[MACE-MPA-0 (machine-learned potential)] ordered LiCaBr0.5Cl2.5 [P1, #1]: lowest optical phonon frequency at Γ (imaginary shown as negative) = 38.74 cm-1
[HSE06] TaZn7Ge8As12P4 [P1, #1]: calculated band gap = 0.0 eV
[r²SCAN+rVV10] C14H10Cl2N2 [P2_1/c, #14]: mh* (3° from a*) = 3.5 m_0, effective hole mass parallel to b = 18 m_0, m* of holes at 3° from the c-axis = 20 m_0
[r2SCAN] Tm2Al3Si2 [C2/m, #12]: smallest silicon–silicon separation d_min = 2.36 angstrom, minimum aluminum–silicon bond distance d_min = 2.58 angstrom, minimum thulium–silicon bond distance d_min = 2.84 angstrom
[BEEF-vdW] LuNi2B2C [I4/mmm, #139]: vL = 5.74 km/s, transverse sound velocity vt = 2.92 km/s, Debye temperature TD = 436 K; vs expt.: Debye temperature 360 K (calorimetric, specific heat)
[r2SCAN] Ba2CuSi [Amm2, #38]: copper electric field gradient (Vzz) = -6.84 ×10²¹ V/m², EFG asymmetry parameter η at the Cu site = 0.16, Cu NQCC (absolute value) = 36.4 MHz, highest-frequency Cu NQR line = 18.3 MHz, silicon electric field gradient (Vzz) = -2.47 ×10²¹ V/m², EFG asymmetry parameter η at the Si site = 0.62
[r²SCAN+U+rVV10] C4H6FeO6 [P2_12_12_1, #19]: antiferromagnetic-to-paramagnetic transition temperature = 2.2 K, magnetic transition temperature (MFA) = 4.4 K, ΘCW = 2.5 K, width of the magnon spectrum = 1.0 meV, spin-wave velocity along the fastest direction = 0.17 km/s, velocity of the slowest spin waves = 0.07 km/s
[r2SCAN] AgCO3 [C2/c, #15]: average second-order on-site IFC of Ag atoms = 162 N/m, average second-order on-site IFC of C atoms = 794 N/m, average second-order on-site IFC of O atoms = 367 N/m
[EAM (force field)] CoNi5 [P4/mmm]: lowest optical phonon frequency at Γ (imaginary shown as negative) = 109.7 cm-1
[r²SCAN with spin–orbit coupling] Cu2MgSiSe3S [Cm], electrons: Seebeck coefficient (1e+18 cm⁻³ doping, 300 K) = -286 μV K⁻¹, Seebeck coefficient (1e+19 cm⁻³ doping, 300 K) = -116 μV K⁻¹, Seebeck coefficient (1e+20 cm⁻³ doping, 300 K) = -32 μV K⁻¹
[r2SCAN] Sc3CoSb2 [Pnma, #62]: Fermi-level density of states = 0.45 per eV per atom
[r2SCAN] Zr3NiIr2In2Al [Amm2, #38]: shear modulus of elasticity = 61.6 GPa, tensile modulus = 163 GPa, Poisson's ratio ν = 0.32, ρ_calc = 10 g cm⁻³, bulk modulus −V(∂P/∂V) = 149 GPa, A^U = 2.0
[r2SCAN] V2AuSn [I4/mmm]: mean V spin magnetic moment including the spin polarization it induces = 2.16 μ_B
[r2SCAN] Y3Ga3Ir2O12 [Ia-3d, #230]: shear modulus of elasticity = 61 GPa, tensile modulus = 164 GPa
[r2SCAN] Fe2Al5Ge3 [Amm2]: E_form = -0.1 eV per atom
[r2SCAN] Mo5As4 [I4/m]: shear modulus of elasticity = 91 GPa, tensile modulus = 230 GPa